magnesium molybdenum nitride (Mg3MoN4) (space group Pmn21) was studied in r2SCAN, where its bulk modulus equals 128 GPa.
thallium yttrium bismuth sulfide (Tl4Y3BiS8) (space group R-3m) was studied in r²SCAN+rVV10, where its density of states effective mass for electrons equals 0.68 m0, its effective density of states in the conduction band at 300 K equals 1.4e+19 cm⁻³, its CB1–CB2 separation equals 0.00 eV, its hole effective mass m_p* equals 0.40 m0, its hole DOS effective mass equals 0.42 m0 and its N_V (300 K) equals 6.9e+18 cm⁻³.
rubidium potassium zinc antimonide (RbK3ZnSb2) (space group P63/mmc) was studied in r²SCAN+rVV10, where its V_zz at the Rb nucleus equals 0.40 ×10²¹ V/m², its EFG asymmetry parameter η at the Rb site equals 0.01, its absolute value of the nuclear quadrupole coupling constant of rubidium equals 1.29 MHz, its highest Rb NQR frequency equals 0.646 MHz, its V_zz at the Zn nucleus equals -14.7 ×10²¹ V/m² and its EFG asymmetry parameter η at the Zn site equals 0.00.
Within r2SCAN, ordered CuSb0.5As0.5 (space group Amm2) is found to have a mean net atomic charge of Cu from Bader analysis of 0.06 e, a mean net atomic charge of Sb from Bader analysis of 0.18 e and a mean net atomic charge of As from Bader analysis of -0.30 e.
Within r2SCAN, ordered Sr0.75Ca0.25Se2 (space group P2) is found to have a wavenumber of the lowest-lying optical phonon at the Brillouin zone centre (negative if imaginary) of 52.98 1/cm.
The (100) facet of intermetallic Y3Co (space group Pnma) (3.4 Å film) was studied in HSE06, where its calculated band gap equals 0.00 eV. Experiment gives bulk Y3Co (Pnma) a band gap of 0 eV (a metal, no gap).
intermetallic NiRuZnGa (space group Pmmm) was studied in r2SCAN, where its bulk modulus equals 196 GPa.
Within r2SCAN, lithium copper germanide (Li2Cu3Ge) (space group R-3m) is found to have a G of 42 GPa and an elastic modulus of 108 GPa.
intermetallic ZrTiPd (space group I4mm) was studied in r2SCAN, where its CIE L* equals 84, its colour parameter a* equals -1, its b* equals 2 and its CIE 1976 a,b chroma equals 2.
Conduction-band electrons in Ba6 F1 Ge2 N1 (space group P21/c) was studied in HSE06 + spin-orbit coupling, where its thermoelectric power at 600 K and a carrier density of 1e+18 cm⁻³ equals -522 μV K⁻¹, its thermoelectric power at 600 K and a carrier density of 1e+19 cm⁻³ equals -330 μV K⁻¹, its thermoelectric power at 600 K and a carrier density of 1e+20 cm⁻³ equals -161 μV K⁻¹ and its thermoelectric power at 600 K and a carrier density of 1e+21 cm⁻³ equals -71 μV K⁻¹.
Au1 Se1 Te1 (space group P2/c) was studied in HSE06, where its calculated band gap including spin-orbit coupling equals 0.00 eV.
Ba2BiGaO6 (space group Fm-3m) was studied in r2SCAN, where its density of states at the Fermi level with spin-orbit coupling equals 0.03 per eV per atom.
ordered Zr1.5Ti0.5Pd (space group Cmmm) was studied in r2SCAN, where its mean net atomic charge of Zr from Bader analysis equals 1.09 e, its mean net atomic charge of Ti from Bader analysis equals 0.32 e and its mean net atomic charge of Pd from Bader analysis equals -1.79 e.
Within r²SCAN+rVV10, ThCl4 (space group I41/a) (at 300 K) is found to have a κ_L of 2.0 W m-1 K-1, a lattice thermal conductivity κ_l in the absence of isotopic disorder of 2.0 W m-1 K-1, a lattice thermal conductivity at a crystallite size of 100 nm of 1.3 W m-1 K-1, a lattice thermal diffusivity of 1.3 mm²/s, an isochoric heat capacity per unit volume of 1.48 MJ/(m³ K) and a heat-capacity-weighted anharmonic linewidth (% of frequency) of 2.8.
Within HSE06, Ir1 Sb1 Te1 (space group P213) is found to have a calculated band gap of 1.24 eV.
Within r²SCAN+SOC, a germanium atom occupying a gallium lattice site (Ge_Ga) in intermetallic Y2PdGa (space group P4/mmm) (1 in 8) is found to have a DOS near E_F (about ±0.4 eV) of 0.528 states/eV per atom.
Within r2SCAN, S1 Se2 Zn3 (space group Cc) (at 600 K) is found to have an a-axis κ_ph within one 100 nm crystallite of 3.6 W m-1 K-1, a lattice contribution to the thermal conductivity along b within one grain of size 100 nm of 3.3 W m-1 K-1 and a lattice thermal conductivity along the c axis within a single 100 nm grain of 3.5 W m-1 K-1.
manganese selenide (MnSe5) (space group P2/m) was studied in r²SCAN+rVV10, where its monolayer thickness t (top to bottom atomic plane) equals 2.98 Å, its layer strain upon isolation from the bulk equals -0.5 %, its repeat distance per layer in the bulk equals 5.90 Å and its shortest interlayer contact equals 3.56 Å.
Within r2SCAN, intermetallic LiRhPtGa (space group F-43m) is found to have a free-carrier plasma energy without interband screening of 6.45 eV, a lowest plasmon energy ħω_pl of 19.68 eV, a plasmonic figure of merit −ε′/ε″ at 633 nm of 0.20, a solar energy absorption of an opaque layer of 38 %, a daylight transmittance of a 10 nm film of 25 % and a mean imaginary dielectric constant ε₂ due to interband transitions at wavelengths of 800 to 2500 nm of 18.
Within PBEsol, intermetallic ZrPtZn (space group Cmcm) is found to have a calculated band gap of 0.00 eV.
yttrium copper telluride (YCuTe2) (space group P3m1) (temperature: 300, mass of: Cu, mass: 107.9) was studied in Boltzmann equation in r²SCAN, with Cu's mass set to 107.9, where its κ_l,avg (300 K, BTE, r2SCAN, mass of one element modified) equals 2.88 W m-1 K-1, its maximum directional κ_L at 300 K from the r2SCAN phonon Boltzmann transport equation with one element's mass modified equals 3.12 W m-1 K-1, its κ_lat along the lowest-conductivity axis (T = 300 K, BTE, r²SCAN, mass of one atomic species changed) equals 2.42 W m-1 K-1, its lattice thermal conductivity anisotropy κ_max/κ_min at 300 K with one element's mass changed (BTE, r2SCAN) equals 1.29, its mean phonon thermal conductivity of the isotopically pure crystal at 300 K from the Boltzmann transport equation in r2SCAN, with the mass of one element altered equals 2.90 W m-1 K-1 and its mean phonon Γ/ω at 300 K (r2SCAN BTE, atomic mass of one species altered) equals 2.91 %.
Within HSEsol, Na2W2O7 (space group Cmce) is found to have a calculated band gap of 5.55 eV.
Pt3CrO8 (space group P63mc) (at 300 K) was studied in r2SCAN, where its κ_L equals 38 W m-1 K-1, its lattice thermal conductivity κ_l in the absence of isotopic disorder equals 38 W m-1 K-1, its lattice thermal conductivity at a crystallite size of 100 nm equals 14 W m-1 K-1, its lattice thermal diffusivity equals 15 mm²/s, its isochoric heat capacity per unit volume equals 2.57 MJ/(m³ K) and its heat-capacity-weighted anharmonic linewidth (% of frequency) equals 0.46.
Within r2SCAN, Ba3Pt4Ga4 (space group Cmcm) is found to have a minimum platinum–gallium bond distance d_min of 2.46 Å and a minimum barium–platinum bond distance d_min of 3.28 Å.
C1 Co1 Si1 U1 (space group P4/nmm) was studied in r2SCAN, where its number of electrons in occupied 6d states per U atom equals 2.7, its number of electrons in occupied 5f states per U atom equals 2.7, its centre of gravity of the occupied U 5f states with respect to the Fermi energy equals -1.09 eV, its number of electrons in occupied 3d states per Co atom equals 8.0, its centre of gravity of the occupied Co 3d states with respect to the Fermi energy equals -2.13 eV and its number of electrons in occupied 3p states per Si atom equals 2.6.
Within r²SCAN + spin-orbit coupling, ZrAs2 (zirconium diarsenide) (space group Pnma) (remark: The undoped crystal's own electrons and holes change the coefficient by 10 μV/K or more up to 10²⁰ per cm³ at 300 K, up to 10²¹ at 600 K and up to 10²¹ at 900 K, and the second set's often at heavier doping and lower temperature too. Those values, of which some even have their sign reversed, hang on the overlap, and on giving electrons and holes the same relaxation time. r2SCAN can close a real gap. HSE06 gives these bands no gap) is found to have a ratio of electrical conductivity to relaxation time at 300 K without doping of 64 ×10¹⁸ per Ω m s, a ratio of electrical conductivity to relaxation time at 600 K without doping of 67 ×10¹⁸ per Ω m s and a ratio of electrical conductivity to relaxation time at 900 K without doping of 73 ×10¹⁸ per Ω m s.
Within r2SCAN, Sr2AuIn (space group P21/m) is found to have a density of states at the Fermi level with spin-orbit coupling of 0.74 per eV per atom.
Within r2SCAN, intermetallic MgCrIr4Ga2 (space group P4/mmm) is found to have a largest sphere-integrated spin magnetic moment of 2.51 μ_B.
Within r2SCAN, intermetallic YNi4In (space group F-43m) is found to have an ε″ (interband, 3 eV) of 9.4 and an ε″ (interband, 5 eV) of 9.8.
Within r²SCAN+D3(BJ)-ATM, intermetallic ScZrZn3 (space group Cmcm) is found to have a DOS near E_F (about ±0.2 eV) of 0.737 states/eV per atom.
Within HSE06, the O 1s core level of Lu2Sn2O7 (space group Fd-3m) is found to have a core-level binding energy referenced to the VBM of 526.75 eV.
Cr3BO6 (space group Pnma) was studied in HSE06, where its volume equals 9.1 Å3/atom. Measurements on it find a volume of 9.14 Å³/atom (diffraction).